Computed values

RhSn2 (I4/mcm); TM; volume: 19.3 Å3/atom [experiment: volume 19.25 Å³/atom (diffraction)]
DyRbS2 (R-3m); r2SCAN+rVV10; bulk modulus K: 50 GPa
Ge6SiO8 (F-43m); MACE-MPA-0 (machine-learned potential); VRH shear modulus G: 21.53 GPa; modulus of elasticity (Hill average): 56.41 GPa; elastic stiffness c11: 66.61 GPa; elastic stiffness c12: 40.82 GPa; elastic stiffness c44: 30.36 GPa; Poisson's ratio (Voigt–Reuss–Hill average): 0.310
HfAuSi (Pnma); r2SCAN; mean Bader atomic volume of hafnium: 14.2 Å³; mean Bader atomic volume of gold: 21.4 Å³; mean Bader atomic volume of silicon: 15.3 Å³